First-principles data

wurtzite CdS in P63mc was studied in HSE06@PBE, where its calculated direct gap Eg,dir equals 2.125 eV. Experiment gives CdS (P63mc) a band gap of 2.42 eV.

hexagonal Br₃KV in P6₃/mmc was studied in r2SCAN+U+rVV10, where its ρ equals 3.79 g/cc and its E_compound − E_competing phases equals 19 meV per atom.

orthorhombic As₃Ni₄Sn in Imm2 was studied in r2SCAN, where its ρ equals 8.16 g/cc, its E_compound − E_competing phases equals 7 meV per atom, its atomization energy per atom equals 4.09 eV atom⁻¹ and its total density of states (TDOS) at EF equals 0.41 per eV per atom.

tetragonal AlGaIn₂Sb₄ in P4̄2m was studied in PBEsol, where its unit-cell edge length a equals 6.321 angstrom, its c-axis length equals 6.341 angstrom, its ρ equals 5.332 g/cc and its average nearest-neighbor distance ⟨dNN⟩ equals 2.708 angstrom.